Calculated properties

InP in P42/mnm, no. 136 by r²SCAN -> lowest optical phonon at the zone centre (negative if imaginary) 20.35 cm⁻¹, mean lattice thermal conductivity at 300 K 26.77 W/(m K), lattice thermal conductivity across the c axis at 300 K 23.80 W/(m K), lattice thermal conductivity along the c axis at 300 K 32.71 W/(m K), mean lattice thermal conductivity at 300 K with a single isotope of each element 26.88 W/(m K) [measured: InP (F-43m): thermal conductivity = 68 W/(m K) (300 K, handbook value); InP (zincblende, F-43m): thermal conductivity = 68 W/(m K) (298 K)]
CsRhS2 in R-3m by GGA-PBEsol -> lowest optical phonon at the zone centre (negative if imaginary) 69.07 cm⁻¹
Ti3Ir2ZnGaAl2 in Amm2, no. 38 by GGA-PBEsol -> lowest optical phonon at the zone centre (negative if imaginary) 66.39 cm⁻¹, electron-phonon coupling constant λ 0.643, electrons' mean free path at 300 K 2.317 nm
AsCu3 in Pm-3m, at 3 GPa by DFT-LDA -> lowest optical phonon at the zone centre (negative if imaginary) 130.1 cm⁻¹
Zn2P2O7 in C2/c, no. 15 by r²SCAN -> lowest optical phonon at the zone centre (negative if imaginary) 89.12 cm⁻¹, mean electronic relative permittivity 2.950, long-wavelength refractive index (mean over directions) 1.718
Li2HfZn3 in P4/mmm, no. 123 by GGA-PBEsol -> lowest optical phonon at the zone centre (negative if imaginary) 78.46 cm⁻¹
SrGeF6 in R-3m, no. 166 by r²SCAN -> lowest optical phonon at the zone centre (negative if imaginary) -42.15 cm⁻¹
Sn3Si7 in I-4m2, on the lattice of Ge3Si7 by r²SCAN -> lowest optical phonon at the zone centre (negative if imaginary) -31.51 cm⁻¹
Ni2CuAl3 in P-3m1 by HSE -> lowest optical phonon at the zone centre (negative if imaginary) 119.8 cm⁻¹
In3GaAl2Sb6 in Pmm2, no. 25 by SevenNet-0 (machine-learned potential) -> lowest optical phonon at the zone centre (negative if imaginary) 32.04 cm⁻¹
Na3CuCl4 in I-42m, no. 121 by GGA-PBEsol -> lowest optical phonon at the zone centre (negative if imaginary) 58.17 cm⁻¹, mean electronic relative permittivity 2.595, long-wavelength refractive index (mean over directions) 1.611
NaCl-type BaO, +1.5% shear strain between [001] and [110] by r²SCAN -> lowest optical phonon at the zone centre (negative if imaginary) 104.0 cm⁻¹
In2NP in P3m1, no. 156, at 1.5 GPa by PET-OMAD-S (machine-learned potential) -> lowest optical phonon at the zone centre (negative if imaginary) 29.11 cm⁻¹
Rh2CoAl4 in R-3m by r²SCAN -> lowest optical phonon at the zone centre (negative if imaginary) 107.6 cm⁻¹
CaO in P63mc, no. 186 by r²SCAN -> lowest optical phonon at the zone centre (negative if imaginary) 74.39 cm⁻¹, mean electronic relative permittivity 3.085, long-wavelength refractive index (mean over directions) 1.756, birefringence (extraordinary less ordinary index) 0.012 [measured: CaO (Fm-3m): electronic permittivity = 3.4 (square of refractive index); CaO (cubic, Fm-3m): refractive index = 1.837 (293 K)]
AgHg2AlS4 in I-42m, no. 121 by r²SCAN -> lowest optical phonon at the zone centre (negative if imaginary) 25.30 cm⁻¹